Computed values

zirconium titanium oxide ZrTiO4 (space group Pc, #7) by DFT (r2SCAN) => density 5.129 g/cm³, mean distance to the nearest neighbour 1.912 Å, lattice constant a 4.966 Å, lattice constant b 4.959 Å, lattice constant c 5.370 Å, β of the conventional cell 96.11 ° [experiment: ZrTiO4 (orthorhombic, Pbcn): density 5.15 g/cm³ (theoretical density from unit cell)]
cesium lithium bismuth chloride Cs2LiBiCl6 (space group Fm-3m, #225) by WC => lowest optical phonon at the zone centre (negative if imaginary) 21.95 cm⁻¹
C14H15ClN4O (space group P-1, #2) by r²SCAN+rVV10 => distance to the next valence band 0.01 eV
LiCd2GaSe3S (space group Cm, #8), Cm site ordering, fraction of unlike pairs = 67% by DFT (PBEsol) => volume 24.8 Å³ per atom
C14H24Cu2O18 (space group P-1, #2) by r²SCAN+rVV10 shifted to the HSE06 gap => refractive index at long wavelengths 1.68, electronic permittivity 2.82, refractive index at 589 nm 1.71, birefringence at long wavelengths 0.230, birefringence at 589 nm 0.265, Abbe number 26
cesium yttrium uranium selenide Cs2YUSe4 (space group P2/m, #10) by r²SCAN+rVV10 => energy above hull 5 meV/atom, cohesive energy 4.67 eV/atom, density 5.71 g/cm³, formation energy with spin-orbit coupling -1.816 eV/atom
zirconium gold gallium nitride Zr4AuGaN2 (space group P-6m2, #187), (11-20) face, 8.1 Å thick film by PET-OMAD-S (machine-learned potential) => surface energy 1.82 J/m²
Ti-Mo-Al compound TiMoAl (space group P63/mmc, #194) by hybrid DFT (HSE06) (remark: without LO-TO splitting) => highest zone-center phonon frequency 394 cm⁻¹
P63/mmc WS2(0001) on P21/c La2Si2O7(011) by r²SCAN+rVV10 with HSE06 band edges => valence offset (film less substrate) 0.348 eV, conduction offset (film less substrate) -5.10 eV
calcium chromium iron phosphide CaCrFeP2 (space group I-4m2, #119) by DFT (r2SCAN) => mean Bader charge (Ca) 1.44 e, mean Bader charge (Cr) 0.81 e, mean Bader charge (Fe) 0.33 e, mean Bader charge (P) -1.29 e
silver gold chloride AgAuCl4 (space group C2/m, #12) by HSE06+BSE => binding energy of the lowest direct exciton 0.800 eV, energy of the lowest bright exciton 1.364 eV, onset of strong absorption (10 per μm) 1.405 eV
barium platinum boride BaPt2B2 (space group I4/mmm, #139), (101) face by DFT-LDA => surface energy 1.01 J/m²
C-type Y2O3, defect pair of calcium at the yttrium position and zirconium at the yttrium position by hybrid DFT (HSE06) => net spin moment (charge +1) 1 μB, net spin moment (charge 0) 0 μB, net spin moment (charge -1) 1 μB, net spin moment (charge -2) 0 μB
LiOH (space group P4/nmm, #129) by r²SCAN+rVV10 => shear modulus 12.2 GPa, Young's modulus 31.6 GPa, Poisson ratio 0.29, density 1.56 g/cm³, hydrostatic bulk modulus 21.7 GPa, universal anisotropy index 11 [experiment: density 1.46 g/cm³, bulk modulus 11.4 GPa (neutron powder diffraction)]
barium indium ruthenium oxide BaIn2RuO6 (space group P63/mmc, #194) by DFT (r2SCAN) => volume 15.3 Å³ per atom
strontium scandium hydride SrScH5 (space group C2/c, #15) by DFT (r2SCAN) => electron mass (at 9° from [10−1]) 1.2 m_e, electron mass (at 6° from [101]) 2.5 m_e, electron mass (along b) 3.1 m_e
La-Co-Al compound LaCo2Al (space group R-3m, #166) by DFT (PBEsol) (remark: doubtful: it relaxed to a cell whose proportions differ from the given one's by over 8%) => density of states within about 0.2 eV of the Fermi level 1.027 states/eV per atom, mean Fermi velocity 2.421 10⁵ m/s, spin polarisation near the Fermi level -32.11 %, shear modulus (Hill average) 39.06 GPa, Young's modulus (Hill average) 102.5 GPa, elastic constant C11 179.2 GPa
Zr-Ti-Zn-In compound Zr5TiZn2In4 (space group I4/mmm, #139) by PET-OMat-S (machine-learned potential) => formation energy -0.27 eV per atom
GeSiAs2 (space group P2/m, #10) by DFT (r2SCAN) => electron mass in the lightest direction 0.35 mₑ, electron mass in the heaviest direction 1.99 mₑ, electrons' distance to the next band at their edge 0.44 eV, electrons' least distance to the next band, among the states near their edge 0.31 eV, distance from the electrons' edge to the other spin's 0.00 eV, hole mass in the lightest direction 0.32 mₑ
La5GaTe8 (space group I-4) by r²SCAN+rVV10 => hole mass (in the ab plane) 0.53 m_e, hole mass (along c) 26 m_e
silver tantalum sulfide Ag3TaS4 (space group P-43m, #215) by r²SCAN and r²SCAN+rVV10 (remark: signs depend on the cell's orientation) => ions' part of the Pockels coefficient (r41) -0.26 pm/V
CmClF2 (space group Cmcm, #63) by DFT (r2SCAN) => computed band gap 4.32 eV
KP4N7 (space group Pnma, #62) by DFT (r2SCAN) => isochoric specific heat at 298 K 0.650 J/(g K)
corundum-type V2O3 (space group R-3c, #167), (10-14) face by DFT (r2SCAN) => surface energy 1.57 J/m²